Task: estimate the r²SCAN+rVV10 result for KAsSe2 (#9).
Answer: shear modulus 9.3 GPa, Young's modulus (Y) 23.0 GPa, Poisson's ratio σ 0.24, density 3.73 g/cm^3, K 14.0 GPa and universal anisotropy index A^U 0.97

Task: estimate the MACE-MPA-0 (machine-learned potential) result for La substituting for Y in MgY2Ag5 (I4/mmm) (1 in 8).
Answer: substitutional energy 0.27 eV

Q: What does TM give for MgZrIrIn (F-43m) (+1.5% uniaxial strain along [110])?
A: The mean atomic volume is 17.8 A^3/atom.

Q: What does HSE06 + SOC give for AlSnSe (#166)?
A: The undoped electrical conductivity over relaxation time along the a axis at 300 K is 51 ×10¹⁸ per Ω m s, the undoped electrical conductivity over relaxation time along the a axis at 600 K is 68 ×10¹⁸ per Ω m s, the undoped electrical conductivity over relaxation time along the a axis at 900 K is 80 ×10¹⁸ per Ω m s, the undoped conductivity σ along lattice vector c divided by scattering time τ at 300 K is 8.7 ×10¹⁸ per Ω m s, the undoped conductivity σ along lattice vector c divided by scattering time τ at 600 K is 9.6 ×10¹⁸ per Ω m s and the undoped conductivity σ along lattice vector c divided by scattering time τ at 900 K is 10 ×10¹⁸ per Ω m s.

When TiS3 (P21/m) is measured, the optical gap is 1.07 eV (at an unstated temperature, from the photocurrent's spectrum, on interconnected ribbons).
Q: What does G0W0 from r²SCAN give for titanium trisulfide (#11) (geometry optimized at the r²SCAN+rVV10 level)?
A: The calculated E_g (direct) is 1.23 eV.

Q: What does DFT-PBEsol give for WGeSi (#65)?
A: The density of electronic states g(E) within roughly 0.2 eV on either side of the Fermi level is 0.178 states/eV per atom, the arithmetic mean of the Voigt and Reuss shear moduli is 174.7 GPa, the Young's modulus E in the Hill approximation is 411.1 GPa, the Drude ħω_p (rms average over x, y and z) is 2.831 eV, the direction-averaged ρλ is 42.37 10⁻¹⁶ Ω m² and the Hill-averaged Poisson ratio is 0.176.

Task: estimate the MACE-MPA-0 (machine-learned potential) result for Y4AgGa (P4/mmm).
Answer: arithmetic mean of the Voigt and Reuss shear moduli 23.72 GPa, Young's modulus E in the Hill approximation 61.41 GPa, elastic stiffness coefficient c11 78.37 GPa, elastic stiffness coefficient c12 26.24 GPa, elastic stiffness coefficient c13 41.91 GPa and elastic stiffness coefficient c33 72.13 GPa

Measurements on unstrained Co2FeAl (L2_1, Fm-3m) find a saturation moment per atom of 1.32 μB (4 K).
Task: estimate the rMS-RPBEl result for Co2FeAl (#225) ((001) plane strained biaxially by -3%, remaining dimensions unchanged).
Answer: net spin moment 1.25 μB/atom

Q: What does DFT-r2SCAN give for Zr3Mn7Fe2 (#166)?
A: The mean atomic volume is 15.3 A^3/atom.

Task: estimate the r²SCAN+rVV10 shifted to the HSE06 gap result for CsTlSn2F6 (#38).
Answer: zero-frequency electronic refractive index 1.82, high-frequency dielectric constant 3.29, RI at 589 nm 1.87, birefringence Δn at long wavelengths 0.069, 589 nm birefringence 0.086 and Abbe number V_d 19

Task: estimate the DFT-r2SCAN result for the ordered Zr2Ge0.5Si0.5 (101) surface (#124) (d_slab = 4.1 Å).
Answer: surface formation energy 1.97 J/m2

Q: What does DFT-r2SCAN give for TaFe4Ir (#216)?
A: The density is 12.80 g/cm^3, the E_hull (compound itself excluded from the hull) is 63 meV/atom, the E_coh per atom is 5.78 eV per atom and the Fermi-level density of states is 1.06 per eV per atom.